## Y2Pt3 (C2/m)
r²SCAN results
V/N: 20.4 Å³ per atom

## nickel copper arsenide NiCuAs6 (#12)
r²SCAN results
V/N: 18.9 Å³ per atom

## WC-type VC
TPSS results
V/N: 9.3 Å³ per atom
measured: VC (Fm-3m): volume 9.14 Å³/atom (diffraction)

## SrCoOSe (#186)
r²SCAN results
V/N: 20.0 Å³ per atom